DFT results

Crystal  Symmetry  System  Theory  Volume [Å^3/atom]  measured
LaBi3Mn8O20  Pm, monoclinic  -  r2SCAN+U  11.8  -
RbAg2U2S6  P-1, triclinic  -  r2SCAN+rVV10  25.5  -
layered LiNiO2  R-3m  at 4 GPa  r²SCAN  8.1  -
TiVSn2S8  P-3m1, trigonal  under biaxial strain of -2.4% in the (0001) plane  rVV10  20.7  -
ordered PtIn1.5Ga0.5  Pn-3m, cubic  -  r²SCAN  20.9  -
ScSiO3  P41212  -  r²SCAN  11.2  -
L21 NbNi2Sn  -  -  GAM  14.8  volume = 14.74 Å³/atom (diffraction)
Cd4MgHgSe4Te2  Pmm2, orthorhombic  superlattice with a 1 + 1 repeat  PBEsol+D3  28.7  -
Co2Sb2O5  P-1, triclinic  -  r2SCAN+U+rVV10  15.3  -
AuGaO2  P63/mmc  -  r²SCAN  12.0  -
CsDyVBr6  P312  -  r2SCAN+U+rVV10  38.0  -
Ca5Au2  C2/c  -  r²SCAN  31.8  volume = 31.50 Å³/atom (diffraction)